1. CaAl2Se4 (space group I-4): PET-MAD, harmonic, on a structure that the potential relaxed and DFT didn't minimum optical mode frequency at Γ from a machine-learning force field (MLFF, imaginary modes negative) 78 cm⁻¹, ω_max(Γ) (MLIP, no LO-TO splitting) 395 cm⁻¹, minimum phonon frequency over cell-doubling q-points with a machine-learned interatomic potential (negative values denote imaginary frequencies) -40 cm⁻¹, largest imaginary phonon frequency from a machine-learning potential (given as negative, 0 if none) -41 cm⁻¹, phonon ω_max (MLIP) 431 cm⁻¹
2. SrPtH3 (space group I4/mcm, no. 140): a learned potential, harmonic, on a structure that the potential relaxed and DFT didn't minimum optical mode frequency at Γ from a machine-learning force field (MLFF, imaginary modes negative) -365 cm⁻¹, ω_max(Γ) (MLIP, no LO-TO splitting) 1522 cm⁻¹, minimum phonon frequency over cell-doubling q-points with a machine-learned interatomic potential (negative values denote imaginary frequencies) -113 cm⁻¹, largest imaginary phonon frequency from a machine-learning potential (given as negative, 0 if none) -365 cm⁻¹, phonon ω_max (MLIP) 1553 cm⁻¹
3. NbNS (space group R-3m, no. 166): PET-MAD, harmonic (on a structure that the potential relaxed and DFT didn't) minimum optical mode frequency at Γ from a machine-learning force field (MLFF, imaginary modes negative) 103 cm⁻¹, ω_max(Γ) (MLIP, no LO-TO splitting) 587 cm⁻¹, minimum phonon frequency over cell-doubling q-points with a machine-learned interatomic potential (negative values denote imaginary frequencies) 15 cm⁻¹, largest imaginary phonon frequency from a machine-learning potential (given as negative, 0 if none) 0 cm⁻¹, phonon ω_max (MLIP) 648 cm⁻¹, mean phonon frequency ⟨ω⟩ (MLIP) 326 cm⁻¹
4. LaPtSn (space group P-62m, no. 189): a learned potential, harmonic, on a structure that the potential relaxed and DFT didn't minimum optical mode frequency at Γ from a machine-learning force field (MLFF, imaginary modes negative) 71 cm⁻¹, ω_max(Γ) (MLIP, no LO-TO splitting) 172 cm⁻¹, minimum phonon frequency over cell-doubling q-points with a machine-learned interatomic potential (negative values denote imaginary frequencies) 49 cm⁻¹, largest imaginary phonon frequency from a machine-learning potential (given as negative, 0 if none) 0 cm⁻¹, phonon ω_max (MLIP) 179 cm⁻¹, mean phonon frequency ⟨ω⟩ (MLIP) 109 cm⁻¹
5. KBSe2 (space group C2/m), element: K: a learned potential, harmonic, on a structure that the potential relaxed and DFT didn't minimum optical mode frequency at Γ from a machine-learning force field (MLFF, imaginary modes negative) 32 cm⁻¹, ω_max(Γ) (MLIP, no LO-TO splitting) 727 cm⁻¹, minimum phonon frequency over cell-doubling q-points with a machine-learned interatomic potential (negative values denote imaginary frequencies) -19 cm⁻¹, phonon ω_max (MLIP) 741 cm⁻¹
6. K3Co4F13 (space group I4/mmm): PET-OMat, harmonic (on a structure that the potential relaxed and DFT didn't) minimum optical mode frequency at Γ from a machine-learning force field (MLFF, imaginary modes negative) 42 cm⁻¹, ω_max(Γ) (MLIP, no LO-TO splitting) 707 cm⁻¹, minimum phonon frequency over cell-doubling q-points with a machine-learned interatomic potential (negative values denote imaginary frequencies) 21 cm⁻¹, largest imaginary phonon frequency from a machine-learning potential (given as negative, 0 if none) 0 cm⁻¹, phonon ω_max (MLIP) 707 cm⁻¹, mean phonon frequency ⟨ω⟩ (MLIP) 225 cm⁻¹
7. Rb4K6Tl5Cl15 (space group C2/m, no. 12): a learned potential, harmonic, on a structure that the potential relaxed and DFT didn't minimum optical mode frequency at Γ from a machine-learning force field (MLFF, imaginary modes negative) 24 cm⁻¹, ω_max(Γ) (MLIP, no LO-TO splitting) 182 cm⁻¹, minimum phonon frequency over cell-doubling q-points with a machine-learned interatomic potential (negative values denote imaginary frequencies) 11 cm⁻¹, largest imaginary phonon frequency from a machine-learning potential (given as negative, 0 if none) 0 cm⁻¹, phonon ω_max (MLIP) 197 cm⁻¹, mean phonon frequency ⟨ω⟩ (MLIP) 99 cm⁻¹
8. SrCd4Sn4 (space group P4/mmm, no. 123), element: Sr: a learned potential, harmonic, on a structure that the potential relaxed and DFT didn't minimum optical mode frequency at Γ from a machine-learning force field (MLFF, imaginary modes negative) -19 cm⁻¹, ω_max(Γ) (MLIP, no LO-TO splitting) 149 cm⁻¹, minimum phonon frequency over cell-doubling q-points with a machine-learned interatomic potential (negative values denote imaginary frequencies) -14 cm⁻¹, largest imaginary phonon frequency from a machine-learning potential (given as negative, 0 if none) -19 cm⁻¹, phonon ω_max (MLIP) 171 cm⁻¹
9. Hg2Cd (space group P6_222, no. 180): a learned potential, harmonic, on a structure that the potential relaxed and DFT didn't minimum optical mode frequency at Γ from a machine-learning force field (MLFF, imaginary modes negative) 8 cm⁻¹, ω_max(Γ) (MLIP, no LO-TO splitting) 103 cm⁻¹, minimum phonon frequency over cell-doubling q-points with a machine-learned interatomic potential (negative values denote imaginary frequencies) -6 cm⁻¹, phonon ω_max (MLIP) 121 cm⁻¹
10. K2Cu2ThS4 (space group C2/m, no. 12), element: K: PET-MAD, harmonic, on a structure that the potential relaxed and DFT didn't minimum optical mode frequency at Γ from a machine-learning force field (MLFF, imaginary modes negative) 69 cm⁻¹, ω_max(Γ) (MLIP, no LO-TO splitting) 314 cm⁻¹, minimum phonon frequency over cell-doubling q-points with a machine-learned interatomic potential (negative values denote imaginary frequencies) 19 cm⁻¹, largest imaginary phonon frequency from a machine-learning potential (given as negative, 0 if none) 0 cm⁻¹, phonon ω_max (MLIP) 318 cm⁻¹, mean phonon frequency ⟨ω⟩ (MLIP) 156 cm⁻¹
11. chalcopyrite silver gallium selenide, element: Ag: a learned potential, harmonic, on a structure that the potential relaxed and DFT didn't minimum optical mode frequency at Γ from a machine-learning force field (MLFF, imaginary modes negative) 24 cm⁻¹, ω_max(Γ) (MLIP, no LO-TO splitting) 253 cm⁻¹, minimum phonon frequency over cell-doubling q-points with a machine-learned interatomic potential (negative values denote imaginary frequencies) 25 cm⁻¹, largest imaginary phonon frequency from a machine-learning potential (given as negative, 0 if none) 0 cm⁻¹, phonon ω_max (MLIP) 282 cm⁻¹, mean phonon frequency ⟨ω⟩ (MLIP) 145 cm⁻¹; vs experiment: highest zone-centre phonon 252.1 cm⁻¹ (polarised infrared spectroscopy)
12. LiH3SeO5 (space group Cc, no. 9): a learned potential, harmonic, on a structure that the potential relaxed and DFT didn't minimum optical mode frequency at Γ from a machine-learning force field (MLFF, imaginary modes negative) 30 cm⁻¹, ω_max(Γ) (MLIP, no LO-TO splitting) 3090 cm⁻¹, minimum phonon frequency over cell-doubling q-points with a machine-learned interatomic potential (negative values denote imaginary frequencies) 21 cm⁻¹, largest imaginary phonon frequency from a machine-learning potential (given as negative, 0 if none) 0 cm⁻¹, phonon ω_max (MLIP) 3108 cm⁻¹, mean phonon frequency ⟨ω⟩ (MLIP) 803 cm⁻¹
13. Sr2CdZrO5 (space group Ima2, no. 46): PET-MAD, harmonic (on a structure that the potential relaxed and DFT didn't) minimum optical mode frequency at Γ from a machine-learning force field (MLFF, imaginary modes negative) 32 cm⁻¹, ω_max(Γ) (MLIP, no LO-TO splitting) 798 cm⁻¹, minimum phonon frequency over cell-doubling q-points with a machine-learned interatomic potential (negative values denote imaginary frequencies) 31 cm⁻¹, largest imaginary phonon frequency from a machine-learning potential (given as negative, 0 if none) 0 cm⁻¹, phonon ω_max (MLIP) 799 cm⁻¹, mean phonon frequency ⟨ω⟩ (MLIP) 273 cm⁻¹
14. sodium magnesium fluoride (space group P4/mbm, no. 127), element: Na: a learned potential, harmonic, on a structure that the potential relaxed and DFT didn't minimum optical mode frequency at Γ from a machine-learning force field (MLFF, imaginary modes negative) 43 cm⁻¹, ω_max(Γ) (MLIP, no LO-TO splitting) 558 cm⁻¹, minimum phonon frequency over cell-doubling q-points with a machine-learned interatomic potential (negative values denote imaginary frequencies) -106 cm⁻¹, largest imaginary phonon frequency from a machine-learning potential (given as negative, 0 if none) -106 cm⁻¹, phonon ω_max (MLIP) 649 cm⁻¹
15. AgGd3O6 (space group P-1, no. 2): PET-OMat, harmonic (on a structure that the potential relaxed and DFT didn't) minimum optical mode frequency at Γ from a machine-learning force field (MLFF, imaginary modes negative) 74 cm⁻¹, ω_max(Γ) (MLIP, no LO-TO splitting) 569 cm⁻¹, minimum phonon frequency over cell-doubling q-points with a machine-learned interatomic potential (negative values denote imaginary frequencies) 30 cm⁻¹, largest imaginary phonon frequency from a machine-learning potential (given as negative, 0 if none) 0 cm⁻¹, phonon ω_max (MLIP) 595 cm⁻¹, mean phonon frequency ⟨ω⟩ (MLIP) 280 cm⁻¹
16. AgCdTlP4 (space group I-4m2, no. 119), element: Tl: a learned potential, harmonic, on a structure that the potential relaxed and DFT didn't minimum optical mode frequency at Γ from a machine-learning force field (MLFF, imaginary modes negative) -28 cm⁻¹, ω_max(Γ) (MLIP, no LO-TO splitting) 486 cm⁻¹, minimum phonon frequency over cell-doubling q-points with a machine-learned interatomic potential (negative values denote imaginary frequencies) -23 cm⁻¹, largest imaginary phonon frequency from a machine-learning potential (given as negative, 0 if none) -28 cm⁻¹, phonon ω_max (MLIP) 486 cm⁻¹